DFT results

DFT (r2SCAN) run on tetragonal tungsten disilicide finished: shear modulus (isotropic average) = 208 GPa, tensile modulus (isotropic) = 482 GPa, Poisson coefficient ν in the isotropic approximation = 0.158, elastic modulus C11 = 452 GPa, elastic modulus C12 = 120 GPa, elastic modulus C13 = 98.8 GPa [experimental value: shear modulus = 204 GPa, Young's modulus = 438 GPa (tetragonal), Poisson's ratio = 0.14, C11 = 442.8 GPa, C12 = 121.7 GPa, C13 = 81 GPa]
r2SCAN+D4 run on CrVO4-type indium vanadate finished: shear modulus (isotropic average) = 45.5 GPa, tensile modulus (isotropic) = 116 GPa, Poisson coefficient ν in the isotropic approximation = 0.280, elastic modulus C11 = 219 GPa, elastic modulus C12 = 69.6 GPa, elastic modulus C13 = 79.1 GPa